Hf4N [Pm-3m, #221], uniaxial strain ∥ [001]: -2.25% by r²SCAN -> volume per atom 18.1 Å³ per atom
HoCuPb [P63mc, #186], p-type transport by HSE06 -> S (300 K, doping 1e+18 cm⁻³) -10 μV K⁻¹, S (300 K, doping 1e+19 cm⁻³) -10 μV K⁻¹, S (300 K, doping 1e+20 cm⁻³) -10 μV K⁻¹, S (300 K, doping 1e+21 cm⁻³) 2 μV K⁻¹
NbMo2Pt2Al4 [C222, #21], pressure: 4 GPa by HSE06 -> volume per atom 15.1 Å³ per atom
KLuZnSe3 [Cmcm, #63] by an estimate of Ce³⁺'s light (r²SCAN+U ΔSCF and a learned potential's force constants, scaled to measurement) -> estimated Ce³⁺ 5d→4f emission energy 2.63 eV
WPO5 [P212121] by HSE06 -> calculated smallest direct band-gap energy Eg,dir 1.13 eV
a-Si40N40O20, cadmium-for-silicon substitution (CdSi) by HSE06 (remark: this method missed its lab check in oxides; a learned potential made the glass; only 2 of 6 sites gave a value) -> standard deviation of the vertical -2 → -1 trap level above the valence band edge, taken over sites 0.04 eV
Ra2CaNpO6 [C2/m] by r²SCAN+U -> 6d-projected electron count per Np site in the occupied bands 1.8, DOS-weighted average of E − E_VBM over occupied Np 6d states -2.71 eV, 5f-projected electron count per Np site in the occupied bands 3.6, DOS-weighted average of E − E_VBM over occupied Np 5f states -1.12 eV, 2p-projected electron count per O site in the occupied bands 4.9, DOS-weighted average of E − E_VBM over occupied O 2p states -1.59 eV
Mo2SeS3 [P-6m2, #187], p-type transport by r²SCAN + SOC (remark: The undoped crystal's own electrons and holes change the coefficient by 10 μV/K or more up to 10¹⁹ per cm³ at 900 K, and the second set's often at heavier doping and lower temperature too. Those values hang on the gap, and on giving electrons and holes the same relaxation time. r2SCAN usually makes a gap too narrow) -> S (900 K, doping 1e+18 cm⁻³) 118 μV K⁻¹, S (900 K, doping 1e+19 cm⁻³) 440 μV K⁻¹, S (900 K, doping 1e+20 cm⁻³) 271 μV K⁻¹, S (900 K, doping 1e+21 cm⁻³) 111 μV K⁻¹
Na3Y3(BO3)4 [P63mc] by r²SCAN -> high-frequency dielectric constant 2.62, phonon contribution to the static permittivity 5.83, index of refraction 1.62, birefringence Δn 0.003, optical reflectivity at photon energies below Eg 0.056, electronic polarizability 25.2 Å³ per formula unit
LaCmCl6 [P-6, #174] by r²SCAN+rVV10 shifted to the HSE06 gap -> zero-frequency electronic refractive index 1.89, high-frequency dielectric constant 3.58, 589 nm refractive index 1.92, long-wavelength Δn 0.038, double refraction for 589 nm light 0.040, Vd 43
SrCo2(AsO4)2 [P-1] by r²SCAN+U -> √⟨u²⟩ per Cartesian component for Sr at 0 K 0.043 Å, √⟨u²⟩ per Cartesian component for Co at 0 K 0.044 Å, √⟨u²⟩ per Cartesian component for As at 0 K 0.036 Å, √⟨u²⟩ per Cartesian component for O at 0 K 0.060 Å
Zr4ZnSn [P4/mcc, #124] by r²SCAN -> mean atoms-in-molecules (AIM) charge on Zr 0.74 e, mean atoms-in-molecules (AIM) charge on Zn -1.51 e, mean atoms-in-molecules (AIM) charge on Sn -1.46 e
C10H8CoN8O2 [P-1, #2] by r²SCAN+rVV10 -> pressure coefficient of the band gap dE_g/dP -20.3 meV/GPa, calculated ∂Eg/∂(ln V) 0.35 eV, calculated slope of the minimum direct gap vs. ln(V/V0) 0.18 eV, volume scaling exponent of the magnetic moment -0.02, modulus of hydrostatic compression 17.5 GPa
Zn2OCl2 [Fddd, #70], uniaxial strain ∥ [001]: +1.5% by PBEsol -> strain energy per atom 1.163 meV/atom, uniaxial tensile stress (negative in compression) 1.472 GPa
SrAu2AgZn2 [P-3m1], (11-20) surface, 4.5 Å film by optPBE-vdW (remark: doubtful) -> density of states within about 0.2 eV of the Fermi energy 0.340 states/eV per atom
TiW2Os [F-43m, #216] by r²SCAN -> width of the photon-energy range with indefinite permittivity 0.00 eV, C* 6, L* 81, a* 2, b* 5, smallest principal value of ħω_p 3.39 eV
RuO2 [P42/mnm], +1% biaxial strain in the (110) plane by r²SCAN-L -> calculated band gap 0.00 eV [observed: unstrained RuO2 (P42/mnm): band gap 0 eV (a metal, no gap)]
InGa3Te2Se2 [Cm] by M06 (remark: doubtful: the result may owe much to the strain of another method's geometry) -> calculated smallest direct gap 1.483 eV
La8CoRhIr2 [P2/m] by r²SCAN -> resistivity × MFP, worst axis 32.0 ×10⁻¹⁶ Ω m²
NbCrSi [P-62m] by r²SCAN -> volume per atom 13.9 Å³ per atom
GaGeSe [R-3m] by r²SCAN+rVV10 -> shear modulus G 24 GPa, elastic modulus (E) 60 GPa
magnesium boron nitride (Mg3BN3) [P63/m, #176], pressure: 6 GPa by r²SCAN+D3(BJ) -> volume per atom 9.5 Å³ per atom [observed: Mg3BN3 (P63/mmc) at ambient pressure: volume 12.46 Å³/atom (diffraction)]
Er3InSe2 [Immm, #71] by r²SCAN -> formation energy per atom -1.51 eV atom⁻¹
ZrMnGa2 [P4/mmm] by r²SCAN -> mean atoms-in-molecules (AIM) charge on Zr 1.21 e, mean atoms-in-molecules (AIM) charge on Mn 0.17 e, mean atoms-in-molecules (AIM) charge on Ga -0.69 e
Si, Ga migration by the interstitial mechanism, diamond-cubic, charge +1 by CCSD(T) embedded in RPA+ (remark: The program warned of embedding_orbital_count_uncertain) -> migration energy barrier for 3D percolation 1.33 eV
yttrium bromide (YBr3) [R-3, #148], negative charge carriers (e⁻) by HSE06 + SOC -> S (300 K, doping 1e+18 cm⁻³) -716 μV K⁻¹, S (300 K, doping 1e+19 cm⁻³) -518 μV K⁻¹, S (300 K, doping 1e+20 cm⁻³) -320 μV K⁻¹, S (300 K, doping 1e+21 cm⁻³) -129 μV K⁻¹
Cu2SiSe3 [Cmc21, #36], 600 K by r²SCAN -> frequency at 50% cumulative lattice thermal conductivity 30 cm-1, frequency at 90% cumulative lattice thermal conductivity 60 cm-1
Mg2Cd5STe6 [R3m, #160], +1.2% (0001) biaxial strain by PBEsol -> volume per atom 32.9 Å³ per atom
orthorhombic strontium digermanide (101), top layer Ge, then 3 Ge by r²SCAN -> γ_surf 0.59 J/m²
SrSnSi3O9 [P-6c2, #188], aluminum-for-tin substitution (AlSn) by r²SCAN with HSE06 band edges (remark: further charges may be stable) -> charge-state transition level (−1/0) referenced to the VBM 1.89 eV, charge-state transition level (−1/0) under the CBM 3.83 eV
CaDyZn17 [R3m, #160] by r²SCAN -> shear modulus G 56 GPa, elastic modulus (E) 139 GPa
Fe3Ni [I4/mmm, #139] by r²SCAN -> resistivity × MFP, worst axis 8.96 ×10⁻¹⁶ Ω m², charge-current spin polarization Pj 63 %